First-principles data

LiAgMnS2 (space group I212121) / BEEF-vdW / net spin moment: 0.00 μB/atom
B2NP (space group Cm), -1.5% [010] uniaxial strain / r²SCAN+rVV10 / calculated E_gap: 0.00 eV
antiperovskite Sr3PbO (space group Pm-3m) / PBE / formation energy from the elements: -1.45 eV per atom
NaBePO4 (space group P21/c) / r²SCAN / electronic part of the relative permittivity (ε_el): 2.36
CsTlI3 (space group R-3) / r²SCAN+rVV10 / V/N: 46.5 Å3/atom
Sr2ScUO6 (space group Fm-3m) / r²SCAN+U / volumetric mass density: 6.22 g/cc
V2SF2 (space group R3m) / r²SCAN / volumetric mass density: 4.17 g/cc / energy relative to the most stable decomposition products: 172 meV/atom / cohesive energy per atom: 4.99 eV per atom
Ba8Ti3SiS16 (space group Cm) / r²SCAN / volumetric mass density: 3.74 g/cc / energy relative to the most stable decomposition products: -1 meV/atom / cohesive energy per atom: 5.01 eV per atom
NiMnO3 (space group Cmmm) / r²SCAN+U / V/N: 9.6 Å3/atom
Cs2NiBr6 (space group Fm-3m) / r²SCAN / volumetric mass density: 4.39 g/cc / energy relative to the most stable decomposition products: 49 meV/atom / cohesive energy per atom: 2.71 eV per atom
CaCrN2 (space group I-42d) / HSE06 / calculated minimum vertical gap between the valence and conduction bands: 0.27 eV
LiCuGa (space group P63/mmc) / r²SCAN / V/N: 13.5 Å3/atom
SrCuSbF (space group P4/nmm) / PBEsol / e-ph-limited resistivity at room temperature, minimised over current direction: 26.31 μΩ·cm / electrical resistivity anisotropy ratio (max/min): 147.28 / resistivity due to phonon scattering at 77 K, calculated with Ziman's formula: 8.62 μΩ·cm / relative temperature coefficient of the electron-phonon resistivity, d(ln ρ)/dT, at room temperature: 0.34 % per K / Drude relaxation time at room temperature: 8.9 fs / PBEsol plasma energy: 3.74 eV
W3B8 (space group Fmmm) / r²SCAN / shear modulus of elasticity: 229 GPa / tensile modulus: 551 GPa
TiNiSi-type LaPtSn (space group Pnma) / r²SCAN / volumetric mass density: 10.35 g/cc / energy relative to the most stable decomposition products: 16 meV/atom / cohesive energy per atom: 5.42 eV per atom / total DOS at the Fermi energy: 0.67 per eV per atom
KCoI4 (space group P4/nbm) / r²SCAN+rVV10 / volumetric mass density: 4.18 g/cc / energy relative to the most stable decomposition products: 65 meV/atom / cohesive energy per atom: 2.58 eV per atom
LaB6 (space group Pm-3m) / r²SCAN / formation energy from the elements: -0.63 eV per atom [expt.: formation enthalpy -400 kJ/mol, or -0.592 eV/atom (cubic hexaboride)]
Ga(NH3)H3 (space group Cmc21) / HSE06+D3 / calculated minimum vertical gap between the valence and conduction bands: 6.03 eV / volumetric mass density: 1.93 g/cc / energy relative to the most stable decomposition products: 26 meV/atom
greenockite (CdS), +1.5% equibiaxial strain in (0001) / Stillinger-Weber (force field) / strain-induced change in total energy: 4.713 meV/atom / half-trace of the in-plane stress tensor (compression negative): 1.984 GPa
Sn3PO4F3 (space group R3), +1% equibiaxial strain in (0001) / PBE / calculated E_gap: 3.90 eV [expt.: Sn3PO4F3 (R3): optical gap 4.31 eV (at room temperature, by diffuse reflectance, on a powder)]
perovskite LaVO3 (space group Pnma) / r²SCAN+U / volumetric mass density: 6.50 g/cc / energy relative to the most stable decomposition products: -64 meV/atom
NaGeN (space group P63mc) / a calculation of effective masses (r²SCAN on HSE06's structure, without spin-orbit coupling) / m_h* along the lightest direction: 0.54 m₀ / hole effective mass in the heaviest direction: 2.96 m₀ / energy separation between the highest and second-highest valence bands at the VBM k-point: 0.99 eV / smallest vertical gap to the next band up among states near the conduction band edge: 1.49 eV / closest approach in energy of the top valence band to the next lower band around the VBM: 0.54 eV
CsCuZn2Se3 (space group P63/mmc) / HSE06 / formation energy from the elements: -0.77 eV per atom
fluorite-type SrCl2 (space group Fm-3m) / PBEsol / C44: 10.17 GPa / Poisson's ratio (Voigt–Reuss–Hill average): 0.327 / longitudinal wave velocity of the polycrystalline aggregate: 4.274 km/s / S-wave velocity of the polycrystalline material: 2.169 km/s / Debye characteristic temperature from elastic data: 239.5 K [expt.: C44 9.45 GPa (fluorite, single crystal, 300 K, ultrasonic), Poisson's ratio 0.292, longitudinal speed of sound 4.307 km/s (fluorite, 300 K, Hill average from single-crystal constants, resonance), transverse speed of sound 2.168 km/s (fluorite, 300 K, isotropic Hill average from single-crystal constants, pulse ultrasonic elastic constants), Debye temperature 236.7 K (fluorite, single crystal, 298 K, from elastic constants, isotropic Hill average from single-crystal elastic constants, Brillouin scattering)]